wurtzite aluminium arsenide, uniaxial ε_[1-100] = +1.5%, ε⊥ = 0
functional: HSE
calculated minimum direct band gap: 2.394 eV
observed: unstrained AlAs (F-43m): smallest direct gap 3.1 eV (0 K, at zone centre)

ThGeTe (space group #139)
functional: rev-vdW-DF2
remark: doubtful: it includes the strain energy of another functional's geometry
heat of formation: -1.05 eV/atom

fluorite-type cobalt disilicide, under 5 GPa pressure
functional: GGA-PBEsol
resistivity ρ at 300 K: 8.4 micro-ohm cm
observed: CoSi2 (Fm-3m) at ambient pressure: resistivity 15 μΩ cm (single crystal, 298 K, high residual resistivity from defects)

face-centered cubic platinum, under biaxial strain of +2.4% in the (001) plane
functional: GFN1-xTB (tight binding)
ΔE vs. the undeformed cell: 0.050 meV atom⁻¹
mean in-plane normal stress in the tension-positive convention: 0.179 GPa

barium diiodide (space group #62)
functional: HSE
calculated direct gap Eg^dir: 4.80 eV

Hg2AlPSe2 (space group #44)
functional: HSE
net magnetization: 0.00 μB/atom

trigonal tellurium, (0001) surface plane, t_film = 6.0 Å
functional: revTPSS
surface ionization energy: 5.59 eV
observed: Te (P3121): surface ionisation energy 4.9 eV (photoemission threshold)

Cs3Ag2Ge2Cl9 (space group #8)
functional: r²SCAN
heat of formation: -1.39 eV/atom

Sr4S3O (space group Pm-3m)
functional: GGA-PBEsol
calculated density: 3.909 g/cm^3
mean nearest-neighbour (NN) spacing: 2.907 angstrom
a-axis lattice constant: 5.814 angstrom
avg. distance from O to its 6 NNs: 2.907 angstrom
avg. distance from S to its 6 NNs: 2.907 angstrom

IrI2Cl (space group #2)
functional: r2SCAN+rVV10
remark: without LO-TO splitting
ω_max(Γ): 284 1/cm

cubic BaZrO3 (space group Pm-3m)
functional: GGA-PBE
a-axis lattice constant: 4.229 angstrom
observed: a = 4.192 Å (cubic perovskite, powder, 300 K, X-ray diffraction)

Cs2Zn3SnP4 (space group #8)
functional: HSEsol
calculated direct gap Eg^dir: 0.73 eV
calculated density: 4.76 g/cm^3
energy above the lowest-energy combination of other phases: 2 meV atom⁻¹

Cs3Au3SbAs (space group #160)
functional: HSE
calculated direct gap Eg^dir: 1.85 eV

HSF (space group #4)
functional: r2SCAN+D4
heat of formation: -0.66 eV/atom

antimony sulfide bromide (space group #12)
functional: HSE06+D3
heat of formation: -0.47 eV/atom

LaScO3 (space group Imma)
functional: r²SCAN
calculated bandgap energy: 4.54 eV
observed: LaScO3 (Pnma): band gap 6.0 eV (onset of optical conductivity)